Ce has a first ionization potential of 534 kJ/mol.

What is the first ionization potential of Tl? It is 589 kJ/mol.